DFT results

We ran PBEsol on Al2 Ge2 La1 (space group P-3m1) (ε_[0001] = -2%, uniaxial) and found that its cell parameter a is 4.312 Å, its lattice parameter c is 6.793 Å, its mass density is 5.133 g/cc, its ⟨d<sub>NN</sub>⟩ is 2.650 Å, its d<sub>min</sub>(La–first shell) is 3.082 Å and its distance from La to its farthest first-shell neighbor is 3.082 Å. Experiment gives unstrained Al2 Ge2 La1 (P-3m1) a = 4.297, c = 7.013 Å (diffraction).
When Hg1 K4 P2 (space group R-3m) (+0.8% biaxial strain in the (0001) plane) is calculated with PBEsol, the cell parameter a is 5.654 Å and the lattice parameter c is 26.81 Å. When unstrained Hg1 K4 P2 (R-3m) is measured, a = 5.671 Å (single crystal, single-crystal X-ray diffraction).